Calculated properties

With HSE06, we obtain for Li substituting for Cd (LiCd) in CdGeAsP (I212121) an acceptor level (0/-1) above E_v of 0.02 eV and an acceptor level (0/-1) below E_c of 1.03 eV. Experimentally, Ni3Zr3Sb4 (I-43d) has a thermal conductivity of 4.3 W/(m K) (polycrystal, 295 K, measured total thermal conductivity). With r2SCAN, we obtain for Ni3Zr3Sb4 (I-43d) (at 300 K) a lattice component of thermal conductivity (κ_l) of 3.9 W/m-K, an isotope-pure lattice thermal conductivity (LTC) of 4.1 W/m-K, a phonon thermal conductivity for a grain size of 100 nm of 2.8 W/m-K, a thermal diffusivity α (lattice only) of 1.8 mm²/s, a C_V of 2.09 MJ/(m³ K) and a heat-capacity-weighted mean anharmonic linewidth relative to frequency (%) of 0.75.